First-principles data

C14H28Al4B2Br14N4 (P-1) by r2SCAN + spin-orbit coupling -> valence spin splitting 0.00 meV, valence spin splitting coefficient α 0.00 eV Å, conduction spin splitting 0.00 meV, conduction spin splitting coefficient α 0.00 eV Å
β-(Al0.375Ga0.625)2O3/β-(Al0.75In0.25)2O3 heterojunction, (−201) orientation, at the in-plane lattice constant of β-(Al0.375Ga0.625)2O3 by a dielectric-dependent hybrid + spin-orbit coupling (remark: this method failed a lab check: barrier for holes) -> hole barrier from the first layer into the second -0.160 eV
BaPt2SnBi (P21/m) by r2SCAN+rVV10 -> electrons per atom (filled shells, Ba 5p) 6.0, band centre from the Fermi level (filled shells, Ba 5p) -13.52 eV, electrons per atom (filled shells, Pt 5d) 9.2, band centre from the Fermi level (filled shells, Pt 5d) -3.25 eV, electrons per atom (filled shells, Sn 5s) 1.5, band centre from the Fermi level (filled shells, Sn 5s) -7.59 eV
Mn3Pb (Pm-3m) by r2SCAN (remark: not the ground state) -> net magnetic moment 3.01 μB per atom
Pb2CdSnTe4 (R-3m) by LDA -> volume 30.5 Å³ per atom
Mg5TeSe4 (Immm) by MS2 -> hole mass (harmonic mean over directions) 0.444 m_e
CrPd5Sb (P4/mmm) by r2SCAN -> states at Fermi level with spin-orbit coupling 0.54 per eV per atom
Zr2FeNiSb2 (R3m) by r2SCAN -> highest phonon frequency 303 cm-1, highest longitudinal phonon frequency at gamma 302 cm-1, mean phonon frequency 182 cm-1, Debye temperature of the mean phonon frequency 350 K, widest phonon gap 0 cm-1, zero point energy 33.9 meV/atom
SnVF4 (P21/c) by r2SCAN+U+rVV10 -> theoretical least direct gap 0.73 eV
BaBiBS4 (C2/m) by GW (G0W0@r2SCAN) -> theoretical band gap 3.24 eV [experiment: band gap = 2.34 eV (experimental value quoted from Geng et al.)]
baddeleyite-type niobium oxynitride (P21/c), temp. 300 K by r2SCAN -> frequency below which heat is carried (50%) 105 cm-1, frequency below which heat is carried (90%) 265 cm-1
KLiZn3O4 (Cm), +1.5% biaxial strain in the (001) plane by r2SCANh -> theoretical band gap 3.02 eV
amorphous AlN, Ti on Al's site, mean over sites by HSE06 (remark: this method missed its lab check in oxides; a learned potential made the glass) -> vertical level above valence band (charge +1 to 0) 3.46 eV, vertical level below conduction band (charge +1 to 0) 0.08 eV, vertical level above valence band (charge 0 to +1) 1.61 eV, vertical level below conduction band (charge 0 to +1) 1.91 eV
CaNi2TeO6 (R3), temp. 600 K by r2SCAN+U -> frequency below which heat is carried (50%) 66 cm-1, frequency below which heat is carried (90%) 152 cm-1
RuCoCu4Au3 (Imm2) by r2SCAN -> formation energy 0.15 eV per atom
Ti2Pt2Cu2InAl (P-4m2) by r2SCAN -> states at the Fermi level 0.42 per eV per atom
C5H4ClNO2 (P21/c) by r2SCAN+rVV10 -> mean Bader basin volume (C) 8.6 Å³, mean Bader basin volume (H) 4.0 Å³, mean Bader basin volume (O) 16.2 Å³, mean Bader basin volume (N) 13.1 Å³, mean Bader basin volume (Cl) 30.6 Å³
Cs4RhO4(010) (C2/m), d_slab = 13.2 Å by r2SCAN -> surface ionization energy 3.46 eV
WMoSe4 (Cmm2) by HSE06 + spin-orbit coupling -> undoped carriers of each sign (900 K) 2.1e+16 per cm³
TmPtGe2 (Immm), compare: mixture by PBEsol (remark: 4f levels left out) -> volume in PBEsol 18.57 Å³ per atom, formation energy in PBEsol -0.884 eV per atom
germanium telluride (GeTe) (P4/m), (110) surface plane, d_slab = 13.8 Å by r2SCAN -> surface energy 0.19 J/m²
Ta2C (10-10) grown on Nb4O5 (101) by r2SCAN+rVV10 -> work of separation 3.79 J/m², shortest distance across 2.06 Å, contact potential 0.570 eV
NaLa2PaO6 (R3) by r2SCAN -> distance to the next valence band 0.01 eV
arsenic trisulfide (As2S3) (Pnma) by r2SCAN+rVV10 shifted to the HSE06 gap -> refractive index at long wavelengths 3.32, electronic permittivity 11.0, refractive index at 589 nm 4.05, birefringence at long wavelengths 0.718, birefringence at 589 nm 1.146, onset of direct absorption at 1 per μm 1.97 eV [experiment: As2S3 (P21/c): electronic permittivity = 7.5; As2S3 (amorphous): refractive index = 2.4 (infrared); As2S3 (orpiment, P21/c): size of the birefringence = 0.62 (at 589 nm)]